C12H18CuN4O4 (P21) by r2SCAN+rVV10 → hole mass (along a) 45 m_e
CsPbF5 (Imma) by DFT-r2SCAN → hole mass (along b) 5.2 m_e, hole mass (along c) 5.5 m_e
C₇H₉LiO₉S (P1̄, No. 2) by r2SCAN+rVV10 → hole mass (along a) 1.2 m_e
K2PrSmS4 (P2/m) by r2SCAN+rVV10 → hole mass (along b) 0.68 m_e, hole mass (along a) 0.68 m_e, hole mass (normal to the ab plane) 3.2 m_e
Rb2MnTiS4 (Fddd) by r2SCAN+rVV10 → hole mass (along a) 1.1 m_e, hole mass (along b) 22 m_e, hole mass (along c) 28 m_e
Bi₃SbSe₆ (P2₁/m, No. 11) by r2SCAN+rVV10 → hole mass (along b) 0.73 m_e, hole mass (along a) 0.96 m_e, hole mass (normal to the ab plane) 4.6 m_e
CaReN₃ (C2/c, No. 15) by DFT-r2SCAN → hole mass (at 13° from a) 2.9 m_e, hole mass (along b) 3.5 m_e, hole mass (at 13° from the normal to the ab plane) 3.6 m_e
titanium trisulfide (P2₁/m, No. 11) by r2SCAN+rVV10 → hole mass (along a) 0.36 m_e, hole mass (along b) 0.96 m_e, hole mass (normal to the ab plane) 29 m_e [experiment: hole mass 0.95 m_e (along b, nano-ARPES)]
Na₃Sc(BO₃)₂ (P2₁/c, No. 14) by DFT-r2SCAN → hole mass (at 12° from a) 1.6 m_e, hole mass (along b) 1.9 m_e, hole mass (at 12° from the normal to the ab plane) 20 m_e
C₂H₄LiNaO₅ (P1̄, No. 2) by r2SCAN+rVV10 → hole mass (at 5° from b) 12 m_e, hole mass (at 14° from [101]) 33 m_e, hole mass (at 24° from [10−1]) 48 m_e
NaPbCuO₄ (Imma, No. 74) by DFT-r2SCAN → hole mass (along a) 0.65 m_e, hole mass (along b) 2.5 m_e
Sr2SnS4 (P21/m) by r2SCAN+rVV10 → hole mass (along b) 0.31 m_e, hole mass (at 5° from the normal to the bc plane) 3.1 m_e, hole mass (at 5° from c) 5.2 m_e
cadmium telluride (P6₄22, No. 181) by r2SCAN+rVV10 → hole mass (in the ab plane) 0.32 m_e, hole mass (along c) 0.40 m_e [experiment: CdTe (F-43m): hole mass 0.63 m_e; CdTe (zincblende, F-43m): hole mass 0.66 m_e]
LiTlOsCl₆ (P3̄1c, No. 163) by r2SCAN+rVV10 → hole mass (in the ab plane) 15 m_e
Mg5PaN5 (C2/m) by DFT-r2SCAN → hole mass (along b) 0.30 m_e, hole mass (at 9° from the normal to the bc plane) 8.8 m_e, hole mass (at 9° from c) 27 m_e
CaV4O8 (Cm) by r2SCAN+U → hole mass (along b) 5.9 m_e, hole mass (along a) 9.4 m_e
Ag₂NiInF₇ (Imma, No. 74) by r2SCAN+U → hole mass (along b) 22 m_e, hole mass (along c) 40 m_e, hole mass (along a) 42 m_e
K₄CaF₆ (R3̄c, No. 167) by DFT-r2SCAN → hole mass (in the ab plane) 34 m_e, hole mass (along c) 42 m_e
RhICl₂ (C2/m, No. 12) by r2SCAN+rVV10 → hole mass (at 10° from [10−1]) 0.99 m_e, hole mass (along b) 1.7 m_e, hole mass (at 9° from [101]) 2.7 m_e
CuAuF₆ (R3̄, No. 148) by DFT-r2SCAN → hole mass (in the ab plane) 0.48 m_e, hole mass (along c) 1.1 m_e
RbCu₂Sc₃Te₆ (C2/m, No. 12) by r2SCAN+rVV10 → hole mass (along b) 0.13 m_e, hole mass (at 2° from [10−1]) 0.40 m_e, hole mass (at 25° from the normal to the ab plane) 1.3 m_e
francium peroxide (Immm, No. 71) by r2SCAN+rVV10 → hole mass (along c) 1.1 m_e, hole mass (along b) 1.5 m_e, hole mass (along a) 2.9 m_e
KZn4(PO4)3 (Pccn) by DFT-r2SCAN → hole mass (along c) 3.5 m_e, hole mass (along a) 24 m_e
RbCd4P3 (R-3m) by r2SCAN+rVV10 → hole mass (in the ab plane) 0.34 m_e, hole mass (along c) 1.9 m_e